Compound; Symmetry; Theory; Formation enthalpy [eV atom⁻¹]; measured
Sr3Ir2Sn2; Pbcm; r2SCAN meta-GGA; -0.61; -
Sc6Se5; C2/m, no. 12; r2SCAN meta-GGA; -1.61; -
AuIn2; Fm-3m, no. 225; r2SCANh; -0.32; formation enthalpy = -18 kcal/mol (298.15 K)
Heusler Co2TiAl; Fm-3m; r2SCAN meta-GGA; -0.61; formation enthalpy = -220 kJ/mol, or -0.57 eV/atom (powder, 298 K, high-temperature direct synthesis calorimetry)
SrMgZn2In2; P-3m1, no. 164; HSE06 hybrid DFT; -0.25; -
PdPbBr6; R-3m; SevenNet-l3i5 (machine-learned potential); -0.56; -
YTe3Se; P4/nmm, no. 129; vdW-DF3-opt2; -0.84; -
Tb2RhAl3; R-3m, no. 166; r2SCAN meta-GGA; -0.77; -
SbGa4NAs4; R3m, no. 160; PET-MAD-S 1.6 (machine-learned potential); -0.18; -
BaRh3Zn2; P6/mmm, no. 191; DFT-LDA; -0.28; -
YMoSbO7; C2/c, no. 15; r2SCAN+rVV10; -2.40; -
BaBi2; Fd-3m, no. 227; r2SCAN+SOC; -0.64; -